Computed values

K2VCl4 in I4/mmm, #139 / r2SCAN+U+rVV10 / calculated E_g: 2.89 eV
RhSn2 in I4/mcm, #140, biaxial ε_∥ = +1%, (001) plane / r2SCAN / calculated E_g: 0.00 eV [measured: unstrained RhSn2 (C16, I4/mcm): band gap = 0 eV (a metal, no gap)]
barium orthovanadate in R-3m, #166 / HSE06 / calculated E_g: 5.49 eV [measured: band gap = 3.8 eV (powder, diffuse reflectance)]
Ba2MnSbO6 in I4/mmm / HSE06 / calculated E_g: 1.69 eV
calcium ferrite-type CaAl2O4, biaxial ε_∥ = -3%, (001) plane / HSE06 / calculated E_g: 6.53 eV
Bi2Te2Se0.467S0.533 in R-3m, #166, random mixed crystal / HSE06 / calculated E_g: 0.72 eV
LaPd3Ge in Cmcm, #63 / r2SCAN / calculated E_g: 0.00 eV
Cs2OsO2Br4 in I4/mmm, #139 / HSE06 / calculated E_g: 2.81 eV
PbZn3Se2Te2 in Pmm2 / WC / calculated E_g: 0.60 eV
C6H34B20N2O2 in P-1, #2 / HSE06 / calculated E_g: 3.90 eV
C11H12NO5P in P21, #4 / HSE06 / calculated E_g: 4.50 eV
P4SeO7 in P-1, at 4 GPa / HSE06+D3(BJ) / calculated E_g: 4.04 eV
Pd2AuIn in P4/mmm, #123 / HSE06 / calculated E_g: 0.00 eV
La9InGe3S21 in R3, #146 / HSE06 / calculated E_g: 2.87 eV
T2-MgAl2C2 in P-3m1 / HSE06 / calculated E_g: 2.49 eV
La4N2S3 in C2/c, #15 / HSE06 / calculated E_g: 2.58 eV
BiCd2BF4 in I-4, #82 / evGW0 / calculated E_g: 2.01 eV
MgCdTeS in Pm / RS-DDH / calculated E_g: 2.24 eV
Si4C3Sn in Cm, #8 / PBEsol / calculated E_g: 0.00 eV
LaSc3Te6 in P21/m, #11 / HSE06 / calculated E_g: 0.49 eV
LiAuGa2S4 in I-4 / HSE06 / calculated E_g: 2.53 eV
ordered Mg0.5Zn0.5Se in P-4m2, #115 / SOGGA / calculated E_g: 1.76 eV
carbon disulphide in P42/mnm, #136 / HISS / calculated E_g: 4.43 eV
Sr5MgO6 in C2/m, #12 / PBEsol0 / calculated E_g: 5.54 eV